Computed values

Ba2Sc2GeS6 (space group P-1), temperature: 300 by Boltzmann equation in PET-MAD, on a structure that the potential relaxed and DFT didn't => Tr(κ_L)/3 at 300 K (BTE, ML interatomic potential) 0.98 W/(m K), maximum directional lattice thermal conductivity κ_lat at T = 300 K (BTE with MLIP force constants) 1.44 W/(m K), lattice thermal conductivity along the least conductive direction at 300 K (BTE, machine-learned potential) 0.61 W/(m K), max-to-min anisotropy ratio of the phonon thermal conductivity at 300 K from BTE calculations with a machine-learned force field 2.36, isotopically pure mean κ_L at 300 K (MLIP, BTE) 0.98 W/(m K), mode-averaged relative phonon linewidth ⟨Γ/ω⟩ (MLFF + BTE, 300 K) 4.90 %
B2AsP (space group P-4m2), temperature: 300 by Boltzmann equation in PET-MAD, on a structure that the potential relaxed and DFT didn't => Tr(κ_L)/3 at 300 K (BTE, ML interatomic potential) 363.79 W/(m K), maximum directional lattice thermal conductivity κ_lat at T = 300 K (BTE with MLIP force constants) 393.80 W/(m K), lattice thermal conductivity along the least conductive direction at 300 K (BTE, machine-learned potential) 303.75 W/(m K), max-to-min anisotropy ratio of the phonon thermal conductivity at 300 K from BTE calculations with a machine-learned force field 1.30, isotopically pure mean κ_L at 300 K (MLIP, BTE) 383.34 W/(m K), mode-averaged relative phonon linewidth ⟨Γ/ω⟩ (MLFF + BTE, 300 K) 0.12 %
BeVF4 (space group Cmcm), temperature: 300 by Boltzmann equation in PET-OMat, on a structure that the potential relaxed and DFT didn't => Tr(κ_L)/3 at 300 K (BTE, ML interatomic potential) 8.42 W/(m K), maximum directional lattice thermal conductivity κ_lat at T = 300 K (BTE with MLIP force constants) 9.87 W/(m K), lattice thermal conductivity along the least conductive direction at 300 K (BTE, machine-learned potential) 7.03 W/(m K), max-to-min anisotropy ratio of the phonon thermal conductivity at 300 K from BTE calculations with a machine-learned force field 1.40, isotopically pure mean κ_L at 300 K (MLIP, BTE) 8.42 W/(m K), mode-averaged relative phonon linewidth ⟨Γ/ω⟩ (MLFF + BTE, 300 K) 1.80 %
weberite Pb2Sb2O7 (space group #46), temperature: 300 by Boltzmann equation in PET-MAD, on a structure that the potential relaxed and DFT didn't => Tr(κ_L)/3 at 300 K (BTE, ML interatomic potential) 1.48 W/(m K), maximum directional lattice thermal conductivity κ_lat at T = 300 K (BTE with MLIP force constants) 1.55 W/(m K), lattice thermal conductivity along the least conductive direction at 300 K (BTE, machine-learned potential) 1.41 W/(m K), max-to-min anisotropy ratio of the phonon thermal conductivity at 300 K from BTE calculations with a machine-learned force field 1.11, isotopically pure mean κ_L at 300 K (MLIP, BTE) 1.48 W/(m K), mode-averaged relative phonon linewidth ⟨Γ/ω⟩ (MLFF + BTE, 300 K) 3.68 %
CaMnPt2O6 (space group P2/m), temperature: 300 by Boltzmann equation in PET-OMat, on a structure that the potential relaxed and DFT didn't => Tr(κ_L)/3 at 300 K (BTE, ML interatomic potential) 12.93 W/(m K), maximum directional lattice thermal conductivity κ_lat at T = 300 K (BTE with MLIP force constants) 16.73 W/(m K), lattice thermal conductivity along the least conductive direction at 300 K (BTE, machine-learned potential) 9.24 W/(m K), max-to-min anisotropy ratio of the phonon thermal conductivity at 300 K from BTE calculations with a machine-learned force field 1.81, isotopically pure mean κ_L at 300 K (MLIP, BTE) 12.99 W/(m K), mode-averaged relative phonon linewidth ⟨Γ/ω⟩ (MLFF + BTE, 300 K) 1.88 %
Li2Hg2SnSe5 (space group #5), temperature: 300 by Boltzmann equation in PET-MAD, on a structure that the potential relaxed and DFT didn't => Tr(κ_L)/3 at 300 K (BTE, ML interatomic potential) 0.46 W/(m K), maximum directional lattice thermal conductivity κ_lat at T = 300 K (BTE with MLIP force constants) 0.49 W/(m K), lattice thermal conductivity along the least conductive direction at 300 K (BTE, machine-learned potential) 0.41 W/(m K), max-to-min anisotropy ratio of the phonon thermal conductivity at 300 K from BTE calculations with a machine-learned force field 1.20, isotopically pure mean κ_L at 300 K (MLIP, BTE) 0.46 W/(m K), mode-averaged relative phonon linewidth ⟨Γ/ω⟩ (MLFF + BTE, 300 K) 6.62 %
LiFeO2 (space group R-3m), temperature: 300, grain: 20 by Boltzmann equation in PET-OMat, on a structure that the potential relaxed and DFT didn't => Tr(κ_L)/3 at 300 K (BTE, ML interatomic potential) 6.63 W/(m K), maximum directional lattice thermal conductivity κ_lat at T = 300 K (BTE with MLIP force constants) 8.15 W/(m K), lattice thermal conductivity along the least conductive direction at 300 K (BTE, machine-learned potential) 3.58 W/(m K), max-to-min anisotropy ratio of the phonon thermal conductivity at 300 K from BTE calculations with a machine-learned force field 2.27, isotopically pure mean κ_L at 300 K (MLIP, BTE) 6.66 W/(m K), mode-averaged relative phonon linewidth ⟨Γ/ω⟩ (MLFF + BTE, 300 K) 5.12 %
HT-LiCoO2, temperature: 300 by Boltzmann equation in PET-MAD, on a structure that the potential relaxed and DFT didn't => Tr(κ_L)/3 at 300 K (BTE, ML interatomic potential) 23.29 W/(m K), maximum directional lattice thermal conductivity κ_lat at T = 300 K (BTE with MLIP force constants) 31.54 W/(m K), lattice thermal conductivity along the least conductive direction at 300 K (BTE, machine-learned potential) 6.81 W/(m K), max-to-min anisotropy ratio of the phonon thermal conductivity at 300 K from BTE calculations with a machine-learned force field 4.63, isotopically pure mean κ_L at 300 K (MLIP, BTE) 23.61 W/(m K), mode-averaged relative phonon linewidth ⟨Γ/ω⟩ (MLFF + BTE, 300 K) 1.80 % [experiment: thermal conductivity = 4 W/(m K) (polycrystal, 280 K, steady-state)]
CdAs2 (space group I4122), temperature: 300 by Boltzmann equation in PET-MAD, on a structure that the potential relaxed and DFT didn't => Tr(κ_L)/3 at 300 K (BTE, ML interatomic potential) 3.10 W/(m K), maximum directional lattice thermal conductivity κ_lat at T = 300 K (BTE with MLIP force constants) 4.23 W/(m K), lattice thermal conductivity along the least conductive direction at 300 K (BTE, machine-learned potential) 2.53 W/(m K), max-to-min anisotropy ratio of the phonon thermal conductivity at 300 K from BTE calculations with a machine-learned force field 1.67, isotopically pure mean κ_L at 300 K (MLIP, BTE) 3.12 W/(m K), mode-averaged relative phonon linewidth ⟨Γ/ω⟩ (MLFF + BTE, 300 K) 1.94 %